Task: estimate the r2SCAN result for NpCoB₄ (space group Cmmm).
Answer: density 9.86 g/cm³, energy above competing phases -25 meV/atom, cohesive energy 6.18 eV/atom and states at Fermi level 0.15 per eV per atom

Q: What does r2SCAN+rVV10 give for Na₃Cl (space group P4/mmm)?
A: The calculated band gap is 0.0 eV.

Task: estimate the HSE06 result for KTaO2 (space group P-6m2).
Answer: calculated band gap 2.0 eV

Q: What does LDA (VWN) give for aluminum nitride (-0.5% (0001) biaxial strain)?
A: The calculated smallest direct gap is 4.295 eV.
Experiment gives unstrained AlN (wurtzite, P63mc) a band gap of 6.2 eV (298 K).

Task: estimate the r2SCAN+rVV10 result for CaEuSi₂P₄ (space group I4̄).
Answer: magnetic moment 0.9 μB per atom

Task: estimate the r2SCAN+U+rVV10 result for TlCrCl₃ (space group P2₁/c).
Answer: formation energy -1.3 eV per atom

Task: estimate the HSE06@PBE result for NaCl-type rubidium hydride.
Answer: calculated smallest direct gap 3.865 eV
In experiments on it, the optical gap is 4.91 eV (at an unstated temperature, by optical transmission).

Q: What does r2SCAN give for CsLaTi₂S₆ (space group P6̄m2) (at a pressure of 4.5 GPa)?
A: The calculated band gap is 0.0 eV.

Q: What does PBE give for C14 zirconium dialuminide (space group P6₃/mmc)?
A: The calculated band gap is 0.0 eV.
In the lab, it shows a band gap of 0 eV (a metal, no gap).

Task: estimate the PBE result for HfNbCN (space group P3m1).
Answer: volume 12 Å³ per atom

Q: What does HSE06 give for zinc silicon arsenide (space group Pna2₁)?
A: The magnetic moment is 0.0 μB per atom.

Q: What does RPBE give for ReO₃Br (space group Cm) (compare: mixture)?
A: The volume in RPBE is 36.55 Å³ per atom and the formation energy in RPBE is -1.321 eV per atom.